delafossite InAgO$_2$ [R$\bar{3}$m], under uniaxial strain of -1% in the [11$\bar{2}$0] direction by DSH => calculated band gap 2.3 eV; vs measured: InAgO2 (R-3m): optical gap 2.1 eV (from a Tauc plot, at an unstated temperature, by diffuse reflectance, on a powder)
SnHf$_2$SSe$_5$ [P3m1] by r2SCAN+D3(BJ) => calculated band gap 0.7 eV